Calculated properties

Compound, Symmetry, Case, Functional, Remark, Result, expt.
BeNi, Pm-3m, -, GGA-PBE, -, density of states N(E) averaged over approximately EF ± 0.2 eV 0.493 states/eV per atom; mean carrier speed at the Fermi energy 4.458 10⁵ m/s, -
rutile-type RuO2, -, -, GGA-PBEsol, -, density of states N(E) averaged over approximately EF ± 0.2 eV 0.566 states/eV per atom; isotropically averaged Drude plasma energy 3.630 eV; free-carrier plasma energy in the ab plane 3.605 eV; Drude plasma energy ħω_p along the c axis 3.680 eV; direction-averaged ρλ 11.73 10⁻¹⁶ Ω m²; (ρλ)_ab 12.14 10⁻¹⁶ Ω m², "plasma energy 5.22 eV (Drude term of Drude-Lorentz fit, bulk), plasma energy 3.16 eV (in the basal plane, reflectivity)"
hcp Pb, P63/mmc, -, GGA-PBEsol, -, density of states N(E) averaged over approximately EF ± 0.2 eV 0.546 states/eV per atom; G_VRH 11.16 GPa; Young's modulus (Voigt–Reuss–Hill average) 31.02 GPa; elastic stiffness coefficient c11 70.87 GPa; elastic stiffness coefficient c12 43.36 GPa; elastic stiffness coefficient c13 33.81 GPa, "Pb (Fm-3m): shear modulus 5.4 GPa (approximate), Young's modulus 16 GPa (thin rod)"
hexagonal WC, P-6m2, -1.2% uniaxial strain along [0001], GGA-PBE, -, density of states N(E) averaged over approximately EF ± 0.2 eV 0.155 states/eV per atom; mean carrier speed at the Fermi energy 5.258 10⁵ m/s; isotropically averaged Drude plasma energy 3.362 eV; free-carrier plasma energy in the ab plane 3.509 eV; Drude plasma energy ħω_p along the c axis 3.047 eV; direction-averaged ρλ 23.99 10⁻¹⁶ Ω m², -
BaZn, Pm-3m, -, r²SCAN, -, density of states N(E) averaged over approximately EF ± 0.2 eV 0.740 states/eV per atom; mean carrier speed at the Fermi energy 6.335 10⁵ m/s; isotropically averaged Drude plasma energy 4.946 eV; direction-averaged ρλ 13.70 10⁻¹⁶ Ω m², -
TaWN, P3m1, -, GGA-PBEsol, -, density of states N(E) averaged over approximately EF ± 0.2 eV 0.570 states/eV per atom; mean carrier speed at the Fermi energy 6.318 10⁵ m/s; G_VRH 105.1 GPa; Young's modulus (Voigt–Reuss–Hill average) 283.8 GPa; elastic stiffness coefficient c11 444.9 GPa; elastic stiffness coefficient c12 189.4 GPa, -
Ta2NbN3, P-6, -, GGA-PBE, doubtful, density of states N(E) averaged over approximately EF ± 0.2 eV 0.104 states/eV per atom, -
Cr3GaO, Pm-3m, at 5 GPa, vdW-DF-cx, -, density of states N(E) averaged over approximately EF ± 0.2 eV 0.905 states/eV per atom, -
BaSi, Cmcm, "(100) surface, 7.6 Å film", GGA-PBE, -, density of states N(E) averaged over approximately EF ± 0.2 eV 0.883 states/eV per atom, -
antifluorite Mg2Sn, Fm-3m, on the lattice of Mg2Pb, GGA-PBEsol, -, density of states N(E) averaged over approximately EF ± 0.2 eV 0.091 states/eV per atom, -
RuAlN2, P-4m2, -, r²SCAN, -, density of states N(E) averaged over approximately EF ± 0.2 eV 0.576 states/eV per atom; mean carrier speed at the Fermi energy 2.779 10⁵ m/s; DOS spin polarization near EF -67.89 %; largest atomic spin magnetic moment 0.523 μ_B, -
NbRh, P4/mmm, -, r²SCAN, -, density of states N(E) averaged over approximately EF ± 0.2 eV 0.781 states/eV per atom; mean carrier speed at the Fermi energy 6.374 10⁵ m/s; isotropically averaged Drude plasma energy 7.691 eV; free-carrier plasma energy in the ab plane 7.643 eV; Drude plasma energy ħω_p along the c axis 7.787 eV; direction-averaged ρλ 5.787 10⁻¹⁶ Ω m², -
Mo, -, -, GGA-PBEsol, -, density of states N(E) averaged over approximately EF ± 0.2 eV 0.621 states/eV per atom; mean carrier speed at the Fermi energy 7.984 10⁵ m/s; isotropically averaged Drude plasma energy 8.758 eV; direction-averaged ρλ 5.980 10⁻¹⁶ Ω m², "plasma energy 7.2 eV (295 K, Drude fit); Mo (Im-3m): product of resistivity and mean free path 6.2 10⁻¹⁶ Ω m² (film, 295 K, by Fuchs' model, Fuchs-Sondheimer fit of resistivity against thickness)"
β-LiAl, Fd-3m, -, PW91, -, density of states N(E) averaged over approximately EF ± 0.2 eV 0.173 states/eV per atom; mean carrier speed at the Fermi energy 5.492 10⁵ m/s; isotropically averaged Drude plasma energy 2.923 eV; direction-averaged ρλ 33.16 10⁻¹⁶ Ω m², -
PtNiAl2, Pmmm, "(110) surface, 8.5 Å film", LDA (VWN), doubtful, density of states N(E) averaged over approximately EF ± 0.2 eV 0.500 states/eV per atom, -
YC6, Pm-3m, on the lattice of YB6, r²SCAN, -, density of states N(E) averaged over approximately EF ± 0.2 eV 0.289 states/eV per atom, -
AgAuI2, I4/mcm, on the lattice of AgTlI2, LAK, -, density of states N(E) averaged over approximately EF ± 0.2 eV 0.770 states/eV per atom, -
YPb3, Pm-3m, on the lattice of YIn3, GGA-PBEsol, doubtful, density of states N(E) averaged over approximately EF ± 0.2 eV 0.477 states/eV per atom; mean carrier speed at the Fermi energy 6.610 10⁵ m/s, -
Ag2In, R-3m, -, GGA-PBEsol, doubtful, density of states N(E) averaged over approximately EF ± 0.2 eV 0.311 states/eV per atom, -
TaSnS4, P2/m, "two-dimensional crystal, 1 layer", DFT-LDA, -, density of states N(E) averaged over approximately EF ± 0.2 eV 0.395 states/eV per atom, -
AlB2-type YB2, -, "+1.5% biaxial strain in the (10-10) plane, other dimensions held", GGA-PBE, -, density of states N(E) averaged over approximately EF ± 0.2 eV 0.329 states/eV per atom; mean carrier speed at the Fermi energy 6.009 10⁵ m/s, -
hcp Y, P63/mmc, at 4.5 GPa, BLYP, -, density of states N(E) averaged over approximately EF ± 0.2 eV 1.823 states/eV per atom; mean carrier speed at the Fermi energy 2.718 10⁵ m/s; isotropically averaged Drude plasma energy 4.664 eV; free-carrier plasma energy in the ab plane 3.988 eV; Drude plasma energy ħω_p along the c axis 5.782 eV; direction-averaged ρλ 8.596 10⁻¹⁶ Ω m², -
hcp Ag, P63/mmc, -, GGA-PBEsol, -, density of states N(E) averaged over approximately EF ± 0.2 eV 0.290 states/eV per atom; mean carrier speed at the Fermi energy 12.86 10⁵ m/s; isotropically averaged Drude plasma energy 9.027 eV; free-carrier plasma energy in the ab plane 9.018 eV; Drude plasma energy ħω_p along the c axis 9.047 eV; direction-averaged ρλ 8.225 10⁻¹⁶ Ω m², "Ag (Fm-3m): plasma energy 9 eV (approximate, Drude plasma energy), plasma energy 9.17 eV (Drude fit to measured dielectric function), plasma energy 9.2 eV (Drude plasma energy)"
shandite-type Ni3Sn2S2, -, +1.2% uniaxial strain along [0001], r²SCAN, -, density of states N(E) averaged over approximately EF ± 0.2 eV 0.454 states/eV per atom; E_strained − E_unstrained 0.999 meV per atom; longitudinal stress in uniaxial tension (+) or compression (−) 1.600 GPa, -